orthorhombic CaAlO(BO3) in Ccc2, no. 37 | r2SCAN+U, at the ground state's structure | estimated energy separation from the Ce³⁺ 5d state to the conduction band minimum: 0.74 eV
monoclinic KGdGe2O6 in C2/c, no. 15 | hybrid DFT (HSE06) | calculated E_g: 5.39 eV
BaPd4BiAs2 in P4/mmm | DFT (r2SCAN) | unscreened plasma energy of the conduction electrons: 4.42 eV | lowest of the three principal unscreened plasma energies: 1.77 eV | lowest plasmon energy ħω_pl: 11.23 eV | negative of the ratio of the real to the imaginary part of the permittivity at 633 nm: 0.84 | fraction of incident sunlight absorbed by an opaque specimen: 41 % | fraction of daylight transmitted by a 10-nm-thick film: 44 %
monoclinic PaTe2I2 in C2/m, no. 12 | hybrid DFT (HSE06) | calculated E_g: 1.15 eV
orthorhombic BaPbOS in Pca21, no. 29 | r2SCAN+rVV10 | mean Bader basin volume V_Bader of Ba: 26.6 Å^3 | mean Bader basin volume V_Bader of Pb: 30.4 Å^3 | mean Bader basin volume V_Bader of O: 18.2 Å^3 | mean Bader basin volume V_Bader of S: 30.1 Å^3
monoclinic CsTl2SF in P21/m, no. 11 | r2SCAN+rVV10 shifted to the HSE06 gap | calculated energy difference ΔE (absorption onset minus band gap): 0.45 eV | direct absorption onset at α = 10 μm⁻¹: 2.58 eV | direct absorption coefficient at 589 nm: 2.1 per μm | η_max of an ideal 0.5 μm thick solar cell (direct transitions only): 16.2 %
tetragonal CaPdAlSi2 in I-4m2, no. 119 | DFT (r2SCAN) | magnitude of C_Q(Pd): 56.3 MHz | highest nuclear quadrupole resonance frequency of palladium: 16.9 MHz | electric field gradient (EFG) V_zz at aluminum nuclei: -1.15 ×10²¹ V/m² | asymmetry parameter of the electric field gradient at Al: 0.00 | magnitude of C_Q(Al): 4.08 MHz | highest nuclear quadrupole resonance frequency of aluminum: 1.23 MHz
tetragonal Li2HgSiSe4 in I-42m, no. 121 | LDA (VWN) | calculated minimum direct energy gap: 1.214 eV
tetragonal Sr2Pd4In3Sb in P-4m2, no. 115 | DFT (r2SCAN) | CIELAB lightness L*: 86 | CIE 1976 a* coordinate: -2 | CIELAB yellow-blue coordinate b*: 16 | CIELAB chroma C*: 16
β-TiCu4 | PBEsol+DMFT | largest paramagnetic-state d-shell local moment at long times: 0.125 μB | maximum equal-time d-shell moment: 1.678 μB | quasiparticle mass enhancement 1/Z: 1.119
trigonal Sc3Co8Sn in P3m1, no. 156 | DFT (r2SCAN) | N(E_F) including spin-orbit coupling: 0.75 per eV per atom
Pt2InAl in P63/mmc | DFT (r2SCAN) | elastic stiffness constant C11: 250 GPa | elastic stiffness constant C12: 139 GPa | elastic stiffness constant C13: 131 GPa | elastic stiffness constant C33: 175 GPa | elastic stiffness constant C44: 74.7 GPa
CdI2-type SiS2 in P-3m1, at 8 GPa | DFT (LDA) | hole effective mass m_h* harmonically averaged over directions: 0.438 m₀
hexagonal YAu4Zn6 in P-6m2, no. 187 | DFT (r2SCAN) | Y 4d partial density of states at the Fermi level per eV per Y atom: 1.04 | Au 5d partial density of states at the Fermi level per eV per Au atom: 0.072 | Zn 3d partial density of states at the Fermi level per eV per Zn atom: 0.006
tetragonal Ag3Au4Ga in I4/mmm, no. 139 | DFT (r2SCAN) | shear modulus: 23.3 GPa | E: 65.8 GPa | Poisson ratio (ν): 0.41 | mass per unit volume: 14.2 g/cc | inverse volume compressibility: 123 GPa | universal anisotropy: 1.3
hexagonal K3ZrIr2O9 in P63/mmc, no. 194 | DFT (r2SCAN) | ΔH_f: -1.77 eV/atom
monoclinic Ca3Zr2SnN6 in C2/m, no. 12 | DFT (r2SCAN) | valence-band separation E_v1 − E_v2: 0.00 eV
cubic Cu3SbS4 in P-43m, no. 215 | hybrid DFT (HSE06) | ΔH_f: -0.32 eV/atom; vs lab value: Cu3SbS4 (I-42m): formation enthalpy -248 kJ/mol (powder, 298 K, EMF)
monoclinic Na2CrCl6 in P21/c, no. 14 | r2SCAN+U | ΔE_hull: 76 meV/atom | mass per unit volume: 2.48 g/cc
monoclinic Sc8Fe2Pt in C2/m, no. 12 | DFT (r2SCAN) | N(E_F) including spin-orbit coupling: 0.79 per eV per atom | SOC-corrected cohesive energy: 4.38 eV/atom
tetragonal Y2AgAu3Zn4 in P-4m2, no. 115 | DFT (r2SCAN) | unscreened plasma energy of the conduction electrons: 5.50 eV | lowest of the three principal unscreened plasma energies: 4.25 eV | lowest plasmon energy ħω_pl: 10.64 eV | negative of the ratio of the real to the imaginary part of the permittivity at 633 nm: 1.6 | fraction of incident sunlight absorbed by an opaque specimen: 27 % | fraction of daylight transmitted by a 10-nm-thick film: 44 %
GaAs in F-43m, Zr migration by the interstitial mechanism, zinc-blende, charge +1, unpaired electrons: 3 | hybrid DFT (HSE06) (remark: If the spin changes on the way, to 1 unpaired electrons, the barrier in r2SCAN could be as low as 1.26 eV) | energy barrier for three-dimensional migration: 2.23 eV
tetragonal Fe2NiAuN in P4/mmm, no. 123 | DFT (r2SCAN) | plasma frequency ω_p: 2.32 eV | rms band velocity at the Fermi level: 2.50 ×10⁵ m/s | bulk resistivity × electron mean free path: 24.5 ×10⁻¹⁶ Ω m² | minimum plasma frequency: 1.95 eV | largest intraband plasma frequency: 2.48 eV | resistivity scaling figure of merit ρλ for the best axis: 21.7 ×10⁻¹⁶ Ω m²
monoclinic IrTeSe4 in C2/m, no. 12 | r2SCAN+rVV10 | ΔH_f: -0.17 eV/atom